Computed values

OsTh4Se3 (space group P2/c, no. 13) | r2SCAN+rVV10 | formation energy from the elements -1.5 eV per atom
MnYCsI6 (space group P312, no. 149) | r2SCAN+U+rVV10 | on-site magnetic moment m_Mn 4.64 Bohr magnetons
GaMg2Sr2 (space group C2/c, no. 15) | r²SCAN | Ga 4s electron count per atom (filled states) 1.7 | centroid of the occupied Ga 4s PDOS (E_F = 0) -5.86 eV | Ga 4p electron count per atom (filled states) 3.7 | centroid of the occupied Ga 4p PDOS (E_F = 0) -1.52 eV
SbP2 (space group C2/m, no. 12) | r2SCAN+rVV10 | Sb 5s electron count per atom (filled states) 1.8 | centroid of the occupied Sb 5s PDOS (E_F = 0) -9.26 eV | Sb 5p electron count per atom (filled states) 3.0 | centroid of the occupied Sb 5p PDOS (E_F = 0) -3.88 eV | P 3p electron count per atom (filled states) 3.4 | centroid of the occupied P 3p PDOS (E_F = 0) -4.40 eV
ScBa3P3 (space group P2_1/c, no. 14) | r2SCAN+rVV10 | B/G 2.64 | longitudinal speed of sound 3.87 km/s | transverse sound velocity 1.94 km/s | mean acoustic wave velocity 2.18 km/s | Debye temperature T_D 203 K | minimum phonon thermal conductivity 0.42 W/(m·K)
PuB6 (space group Pm-3m) | r²SCAN | average linear thermal expansion coefficient at 300 K 5.1 ppm/°C | mean coefficient of linear thermal expansion from 300 to 1000 K 7.1 ppm/°C | coefficient of thermal expansion at 300 K in the full quasiharmonic approximation 5.2 ppm/°C | electronic thermal expansion coefficient α_el 0.1 ppm/°C | Gruneisen constant at 300 K 1.11 | thermal pressure slope α_V·K_T at 300 K 2.5 MPa/K
MgGeP2O8 (space group C2/m, no. 12) | GGA-PBEsol | Debye temperature (elastic) 652.3 K
Sc4AlC2Bi (space group P-6m2) | r²SCAN | width of the hyperbolic region 0.28 eV | mean imaginary dielectric constant ε₂ due to interband transitions at wavelengths of 800 to 2500 nm 24
Bi3BO6 (space group Pnma, no. 62) | r²SCAN | V/N 15 A^3/atom
fluorite-type Sn2Pt | optB88-vdW | V/N 24 A^3/atom; vs lab value: volume 22.25 Å³/atom (diffraction)
tetragonal GeO2(100) on top of tetragonal Sr2ZnN2(001) | r2SCAN+rVV10 with HSE06 band edges | valence-band offset (GeO2 minus Sr2ZnN2) -3.96 eV | conduction-band offset (GeO2 minus Sr2ZnN2) -1.84 eV
cubic Cs2GeF6(110) on top of cubic SrCl2(110) | r2SCAN+rVV10 with HSE06 band edges | valence-band offset (Cs2GeF6 minus SrCl2) -3.03 eV | conduction-band offset (Cs2GeF6 minus SrCl2) -0.884 eV